crystal, space group, method, result, measured
Sr6N2BiAs, "Fm-3m, No. 225", PET-OMAD-S (machine-learned potential), bulk modulus 42 GPa, -
Zn2H4C(CO3)2, "Cm, No. 8", r²SCAN, cell volume per atom 10 Å³ per atom, -
Ba2CuUO6, I4/m, r2SCAN+rVV10, crystal density 7.63 g cm⁻³; energy relative to competing phases -2 meV/atom; cohesive energy 6.06 eV per atom, -
YCu, "Pm-3m, No. 221", LDA (VWN), "N(E) within ~0.2 eV of EF 0.571 states/eV per atom; average Fermi velocity 5.947 10⁵ m/s; Drude ħω_p (rms average over x, y and z) 5.220 eV; product of resistivity and electron mean free path, averaged over directions 11.16 10⁻¹⁶ Ω m²", -
Li(NH3)Br, "P21, No. 4", HSE06, calculated lowest direct bandgap 5.77 eV, -
KZnAs, "P-6m2, No. 187", PBEsol, electron band mass 0.05 m₀, -
Cu(OH)Cl, "P21/c, No. 14", r2SCAN+rVV10, cell volume per atom 13 Å³ per atom, volume 12.85 Å³/atom (diffraction)
NaSbO3, R-3c, r²SCAN, net magnetic moment μ 0.0 μ_B/atom, -
Tl2Cu2GeS4(001) slab, "Ibam, No. 72", r2SCAN+rVV10, surface ionisation energy I at the semilocal level 3.86 eV; surface electron affinity χ from a semilocal functional 3.11 eV, -
EuCo2Al9, "P6/mmm, No. 191", r²SCAN, maximum magnetic moment on an individual atom 6.92 μB; magnetization 0.40 T; magnitude of the spin polarisation of the Fermi-level density of states 23 %; energy gain of the FM state over the most stable alternative spin configuration 0.0 meV per magnetic atom, -
rock-salt AgBr, -, "r2SCAN, of the electrons alone, at long wavelengths", optical birefringence 0.000; index of refraction 2.307, "refractive index 2.252 (cubic, 293 K)"
Tl2GeI4, "Pbam, No. 55", r2SCAN+rVV10, bulk modulus 19 GPa, -